Simulation summary

According to PET-OMAD-S (machine-learned potential), ScCuAs2 [P4/nmm] has a lowest zone-center optical phonon frequency (negative if imaginary) of 86.52 cm^-1, an orientation-averaged linear thermal expansion coefficient αL(300 K) of 11.14 10⁻⁶/K, a heat-capacity-weighted average of the mode Grüneisen parameters at room temperature of 1.366, an isobaric heat capacity Cp at room temperature of 95.92 J/(mol K) and a S(298.15 K) of 135.08 J/(mol K).
According to a learned potential, harmonic, on a structure that the potential relaxed and DFT didn't, BaSr4O5 [I4/mmm] has a first phononic band gap edge ratio from a machine-learned interatomic potential (upper/lower, 1 when there is no gap) of 1, a ZPE (MLIP) of 39.5 meV per atom and a MLIP vibrational entropy S_vib at 298 K of 288 J/(mol K).
According to GGA-PBEsol, AlCu [R-3m] has a S(298.15 K) of 60.38 J/(mol K).
According to a learned potential, harmonic, on a structure that the potential relaxed and DFT didn't, ScBO3 [R-3c] has a first phononic band gap edge ratio from a machine-learned interatomic potential (upper/lower, 1 when there is no gap) of 1.15, a ZPE (MLIP) of 102.3 meV per atom and a MLIP vibrational entropy S_vib at 298 K of 64.0 J/(mol K).
At the PET-OMAD-S (machine-learned potential) level, AlB2-type vanadium diboride (VB2) [P6/mmm] shows an orientation-averaged linear thermal expansion coefficient αL(300 K) of 5.245 10⁻⁶/K, a heat-capacity-weighted average of the mode Grüneisen parameters at room temperature of 1.347, an isobaric heat capacity Cp at room temperature of 45.54 J/(mol K) and a S(298.15 K) of 32.01 J/(mol K). In the lab, it shows a linear thermal expansion coefficient of 7.6 10⁻⁶/K (300 to 1300 K), a heat capacity of 48.6 J/(mol K) (hexagonal) and a standard entropy of 30.12 J/(mol K) (298.15 K).
At the PET-OMAD-S (machine-learned potential) level, SrHCl [P4/nmm] shows an orientation-averaged linear thermal expansion coefficient αL(300 K) of 21.55 10⁻⁶/K, a heat-capacity-weighted average of the mode Grüneisen parameters at room temperature of 1.666, an isobaric heat capacity Cp at room temperature of 56.79 J/(mol K) and a S(298.15 K) of 78.15 J/(mol K).
According to GGA-PBE, B1 potassium chloride (KCl) has an orientation-averaged linear thermal expansion coefficient αL(300 K) of 40.33 10⁻⁶/K, a heat-capacity-weighted average of the mode Grüneisen parameters at room temperature of 1.603, an isobaric heat capacity Cp at room temperature of 51.52 J/(mol K) and a S(298.15 K) of 85.36 J/(mol K). Measurements on it find a linear thermal expansion coefficient of 36 10⁻⁶/K (sylvite), a Grüneisen parameter of 1.46 (high-temperature plateau, approximate, not corrected to fixed volume), a heat capacity of 51.3 J/(mol K) (298.15 K, evaluated compilation) and a standard entropy of 82.59 J/(mol K) (298.15 K).
At the GGA-PBEsol level, cubic rubidium selenide (Rb2Se) shows a lowest zone-center optical phonon frequency (negative if imaginary) of 77.76 cm^-1, an orientation-averaged linear thermal expansion coefficient αL(300 K) of 28.37 10⁻⁶/K, a heat-capacity-weighted average of the mode Grüneisen parameters at room temperature of 1.350, an isobaric heat capacity Cp at room temperature of 76.47 J/(mol K) and a S(298.15 K) of 156.00 J/(mol K). In the lab, it shows a heat capacity of 74.7 J/(mol K) (298.15 K).